Simulation summary

According to DFT-r2SCAN, orthorhombic TiSn7O16 (space group Immm, orthorhombic) (remark: without LO-TO splitting) has an ω_max(Γ) of 771 cm-1.

According to DFT-r2SCAN, rhombohedral LaSeF (space group R-3m, rhombohedral) (cell parameters taken from LaSF) (remark: without LO-TO splitting) has an ω_max(Γ) of 380 cm-1.

At the DFT-PBEsol level, trigonal Sr3SSe2 (space group P-3m1, trigonal) (remark: without LO-TO splitting) shows an ω_max(Γ) of 231 cm-1.

According to DFT-r2SCAN, tetragonal EuCuTeF (space group P4/nmm, tetragonal) (remark: has imaginary modes; without LO-TO splitting) has an ω_max(Γ) of 265 cm-1.

According to DFT-HSE06, tetragonal ordered CaIn0.5Ga0.5N (space group P4mm, tetragonal) (under 3 GPa) (remark: without LO-TO splitting) has an ω_max(Γ) of 736 cm-1.

At the r2SCAN+U level, orthorhombic Sr4MnTiO8 (space group Cmmm, orthorhombic) (remark: without LO-TO splitting) shows an ω_max(Γ) of 803 cm-1.

According to DFT-PBEsol, tetragonal Y4Sc (space group I4/m, tetragonal) (remark: without LO-TO splitting) has an ω_max(Γ) of 161 cm-1.

At the EAM (force field) level, Au2Pb (space group Fd-3m) (-1.5% biaxial strain in the (001) plane, other dimensions held) (remark: without LO-TO splitting) shows an ω_max(Γ) of 141 cm-1.

At the DFT-PBEsol level, PbSi8C (space group R3m) (remark: without LO-TO splitting) shows an ω_max(Γ) of 715 cm-1.

At the DFT-PBEsol level, Na2CdSTe (space group P3m1) (remark: without LO-TO splitting) shows an ω_max(Γ) of 252 cm-1.

According to MACE-MPA-0 (machine-learned potential), orthorhombic SrZnO2 (space group Cmcm, orthorhombic) (remark: without LO-TO splitting) has an ω_max(Γ) of 573 cm-1.

At the DFT-r2SCAN level, trigonal ordered Hg0.5Zn0.5S0.5Se0.5 (space group P3m1, trigonal) (remark: without LO-TO splitting) shows an ω_max(Γ) of 273 cm-1.

According to DFT-PBEsol, tetragonal ordered Sc0.5Al0.5N (space group P-4m2, tetragonal) (under 6 GPa) (remark: without LO-TO splitting) has an ω_max(Γ) of 680 cm-1.

According to HSE06+D3, 2H-CrS2 (strained +1.8% in shear between [11-20] and [0001]) (remark: without LO-TO splitting) has an ω_max(Γ) of 555 cm-1.

At the r2SCAN+rVV10 level, orthorhombic ScSe3 (space group Cmcm, orthorhombic) (remark: without LO-TO splitting) shows an ω_max(Γ) of 230 cm-1.

At the DFT-r2SCAN level, orthorhombic CaYAgSe3 (space group Cmcm, orthorhombic) (remark: without LO-TO splitting) shows an ω_max(Γ) of 207 cm-1.

According to DFT-r2SCAN, TiSi2-type RuAl2 (uniaxial strain ε = +0.75% along [010]) (remark: without LO-TO splitting) has an ω_max(Γ) of 477 cm-1.

At the HSE06+D3(BJ) level, C17H10N5O8Te4 (space group P-1) (remark: doubtful: the cell isn't fully relaxed; without LO-TO splitting) shows an ω_max(Γ) of 3347 cm-1.

According to DFT-PBEsol, monoclinic C4H14Cl2CoN2O6 (space group P2_1/c, monoclinic) (remark: without LO-TO splitting) has an ω_max(Γ) of 3418 cm-1.

At the DFT-r2SCAN level, PtGe (space group P3m1) (remark: without LO-TO splitting) shows an ω_max(Γ) of 230 cm-1.

At the rev-vdW-DF2 level, orthorhombic CaSnO2 (space group Pmmn, orthorhombic) (remark: without LO-TO splitting) shows an ω_max(Γ) of 667 cm-1.

According to DFT-r2SCAN, BP3N6 (space group P21/c) (remark: without LO-TO splitting) has an ω_max(Γ) of 1333 cm-1.

According to rVV10, tetragonal UNI (space group P4/nmm, tetragonal) (remark: without LO-TO splitting) has an ω_max(Γ) of 491 cm-1.

At the DFT-r2SCAN level, rhombohedral NiPtCl6 (space group R-3, rhombohedral) (remark: without LO-TO splitting) shows an ω_max(Γ) of 336 cm-1.

At the MACE-MPA-0 (machine-learned potential) level, orthorhombic Ca2YAu2AgIn3 (space group Amm2, orthorhombic) (remark: without LO-TO splitting) shows an ω_max(Γ) of 161 cm-1.

At the DFT-r2SCAN level, tetragonal MgCuPd2 (space group P4/mmm, tetragonal) (cell parameters taken from MgPtPd2) (remark: without LO-TO splitting) shows an ω_max(Γ) of 246 cm-1.

At the DFT-r2SCAN level, orthorhombic Cd2(SeO3)F2 (space group Pnma, orthorhombic) (remark: without LO-TO splitting) shows an ω_max(Γ) of 825 cm-1.

According to DFT-r2SCAN, tetragonal HoVO4 (space group I4_1/a, tetragonal) (remark: without LO-TO splitting) has an ω_max(Γ) of 849 cm-1. Experiment gives HoVO4 (I41/amd) a highest zone-centre phonon of 891 cm⁻¹ (Raman).

According to DFT-PBEsol, orthorhombic Ba2SrS3 (space group Immm, orthorhombic) (remark: without LO-TO splitting) has an ω_max(Γ) of 212 cm-1.

According to DFT-r2SCAN, orthorhombic Cu2HgSnSe2S2 (space group Fmm2, orthorhombic) (remark: without LO-TO splitting) has an ω_max(Γ) of 312 cm-1.

At the DFT-r2SCAN level, Yb2Ge2O7 (space group Fd-3m) (remark: without LO-TO splitting) shows an ω_max(Γ) of 774 cm-1.

According to DFT-r2SCAN, Sr6Sc2Al4O15 (space group C2) (remark: without LO-TO splitting) has an ω_max(Γ) of 944 cm-1.